Q: What does PBEsol+DMFT at 600 K give for pyrite-type ruthenium dioxide (RuO2)?
A: The magnetic-ion contribution to the states at the poorer edge of the DMFT gap (0 if there is no gap or a wide band sets it) is 0.0 % and the electronic heat capacity coefficient by DMFT is 9.3 mJ/(mol K²).
When RuO2 (P42/mnm) is measured, the Sommerfeld coefficient is 5.13 mJ/(mol K²) (from 1.1 to 10 K, from the heat capacity, on a single crystal).

Task: estimate the PBEsol+DMFT at 600 K result for Ru$_2$YO$_6$ (P$\bar{3}$1m) (double counting: following, kelvin: 600).
Answer: magnetic-ion contribution to the states at the poorer edge of the DMFT gap (0 if there is no gap or a wide band sets it) 0.0 % and electronic heat capacity coefficient by DMFT 139.5 mJ/(mol K²)

Task: estimate the PBEsol+DMFT at 600 K with a fixed double counting result for C15 CaNi2 (Fd-3m) (double counting: fixed, kelvin: 600).
Answer: magnetic-ion contribution to the states at the poorer edge of the DMFT gap (0 if there is no gap or a wide band sets it) 0.0 % and electronic heat capacity coefficient by DMFT 10.8 mJ/(mol K²)
In the lab, CaNi2 (Fd-3m) shows a Sommerfeld coefficient of 18 mJ/(mol K²) (by relaxation calorimetry, on a single crystal).

Q: What does PBEsol+DMFT at 600 K with a fixed double counting give for NiAs-type cobalt(II) selenide (CoSe) (P6$_3$/mmc) (double counting: fixed, kelvin: 600)?
A: The magnetic-ion contribution to the states at the poorer edge of the DMFT gap (0 if there is no gap or a wide band sets it) is 0.0 % and the electronic heat capacity coefficient by DMFT is 14.8 mJ/(mol K²).

Task: estimate the PBEsol+DMFT at 600 K result for cubic perovskite RhSrO$_3$ (double counting: following, kelvin: 600).
Answer: magnetic-ion contribution to the states at the poorer edge of the DMFT gap (0 if there is no gap or a wide band sets it) 0.0 % and electronic heat capacity coefficient by DMFT 18.0 mJ/(mol K²)

Q: What does PBEsol+DMFT at 600 K give for Li4MgNi3O8 (R-3m) (double counting: following, kelvin: 600)?
A: The magnetic-ion contribution to the states at the poorer edge of the DMFT gap (0 if there is no gap or a wide band sets it) is 0.0 % and the electronic heat capacity coefficient by DMFT is 51 mJ/(mol K²).

Q: What does PBEsol+DMFT at 600 K with a fixed double counting give for NiSeS (P2/m) (double counting: fixed, kelvin: 600)?
A: The magnetic-ion contribution to the states at the poorer edge of the DMFT gap (0 if there is no gap or a wide band sets it) is 0.0 % and the electronic heat capacity coefficient by DMFT is 11.4 mJ/(mol K²).

Q: What does PBEsol+DMFT at 600 K with a fixed double counting give for Fe$_2$Ti$_3$H$_2$ (I4/mmm) (double counting: fixed, kelvin: 600)?
A: The magnetic-ion contribution to the states at the poorer edge of the DMFT gap (0 if there is no gap or a wide band sets it) is 0.0 % and the electronic heat capacity coefficient by DMFT is 3.50 mJ/(mol K²).

Q: What does PBEsol+DMFT at 600 K with a fixed double counting give for Fe$_2$CoNiSe$_8$ (P2$_1$/c) (double counting: fixed, kelvin: 600)?
A: The magnetic-ion contribution to the states at the poorer edge of the DMFT gap (0 if there is no gap or a wide band sets it) is 0.0 % and the electronic heat capacity coefficient by DMFT is 50 mJ/(mol K²).

Q: What does PBEsol+DMFT at 600 K give for TiAcO$_3$ (R$\bar{3}$c) (double counting: following, kelvin: 600)?
A: The magnetic-ion contribution to the states at the poorer edge of the DMFT gap (0 if there is no gap or a wide band sets it) is 0.0 % and the electronic heat capacity coefficient by DMFT is 11.0 mJ/(mol K²).

Task: estimate the PBEsol+DMFT at 600 K with a fixed double counting result for InCo$_4$Se$_4$ (Cmmm) (double counting: fixed, kelvin: 600).
Answer: magnetic-ion contribution to the states at the poorer edge of the DMFT gap (0 if there is no gap or a wide band sets it) 0.0 % and electronic heat capacity coefficient by DMFT 87.3 mJ/(mol K²)

Task: estimate the PBEsol+DMFT at 600 K result for TiLaSrO$_4$ (C2/m).
Answer: magnetic-ion contribution to the states at the poorer edge of the DMFT gap (0 if there is no gap or a wide band sets it) 0.0 % and electronic heat capacity coefficient by DMFT 26.6 mJ/(mol K²)